- AsLiO3 (Pnna): r²SCANh volume 8.8 Å³/atom [experiment: AsLiO3 (R-3): volume = 9.48 Å³/atom (diffraction)]
- zinc-blende AsGa (F-43m), under uniaxial strain of -1.5% in the [110] direction: PET-OMat-S (machine-learned potential) energy relative to the unstrained cell 1.759 meV/atom, uniaxial stress, positive in tension -1.571 GPa
- hexagonal perovskite BaNiO3: r2SCAN density 6.13 g/cm³, cohesive energy 5.00 eV/atom
- PbTh (P2_13): PBE formation energy -0.17 eV/atom
- rock-salt SSr (Fm-3m), (001) plane strained biaxially by +0.75%: r2SCAN (remark: doubtful) electron effective mass 0.42 m_e
- SbSn, film, in (100) orientation,, film thickness ~9 Å: PBE theoretical band gap 0.00 eV
- orthorhombic MgN2Si (Pna2_1): r2SCAN electron effective mass 0.37 m_e
- ilmenite-type O3TiZn (R-3): PBEsol density 5.218 g/cm³, mean distance to the nearest neighbour 1.902 Å, lattice constant a 5.068 Å, lattice constant c 13.84 Å, mean distance from the Zn site to its 6 nearest neighbours 2.120 Å [experiment: density = 5.16 g/cm³, a = 5.077, c = 13.92 Å (ecandrewsite (ilmenite type), powder)]
- CaMgPt2 (P6_3/mmc): r2SCAN density 9.69 g/cm³, energy above competing phases 119 meV/atom, cohesive energy 4.62 eV/atom, states at Fermi level 0.30 per eV per atom
- orthorhombic ClNaO4 (Cmcm): optB86b-vdW formation energy -0.66 eV/atom [experiment: formation enthalpy = -383.3 kJ/mol, or -0.6621 eV/atom (298.15 K, evaluated thermochemical table)]
- LaVO3 (Imma): PBE theoretical band gap 0.00 eV [experiment: LaVO3 (Pnma): optical gap = 1.1 eV (at an unstated temperature)]
- KNO3-III, 16 GPa: GLLB-SC theoretical smallest direct gap 5.194 eV
- cubic CaO3Ti: r²SCANh magnetic moment 0.00 μB/atom
- Hf2ZrTi2N5 (C2/m), neutral N vacancy (next to 2 Hf, 2 Ti and 2 Zr), 30-atom cell, from the pure elements: RPBE (remark: doubtful: it includes the strain energy of another functional's geometry) formation energy 3.05 eV
- ordered In0.5Al0.5P (P3m1), (0001) plane strained biaxially by -1.6%: MACE-MPA-0 (machine-learned potential) energy relative to the unstrained cell 6.658 meV/atom, mean in-plane stress, positive in tension -2.879 GPa
- B2Li3O6Sc (P-3): r2SCAN electronic permittivity 2.98, lowest optical vibration 152 cm⁻¹, highest vibration at Γ, with the longitudinal shift 1394 cm⁻¹, polar coupling factor 1/ε∞ − 1/ε0 0.241
- Ac2S2Se (Pnma): HSE06 theoretical band gap 1.79 eV
- Al2AsSb (P-4m2), at 1 GPa: r2SCAN hole mass (harmonic mean over directions) 0.229 m_e
- AcMnOP (P4/nmm): r2SCAN magnetic moment 0.00 μB/atom
- Rb2CuNiF6 (C2): r²SCAN+U energy above competing phases 5 meV/atom
- RbTlSe (Pnma): r²SCAN+rVV10 bulk modulus 17 GPa
- AsRb3Se4 (R3c): PBEsol density 3.95 g/cm³
- Al2BaO4 (I-4): r2SCAN density 3.79 g/cm³, energy above competing phases 55 meV/atom, cohesive energy 6.21 eV/atom [experiment: Al2BaO4 (P63): density = 3.99 g/cm³]
- NNiSr (P4_2/mmc): r²SCAN+rVV10 formation energy -0.67 eV/atom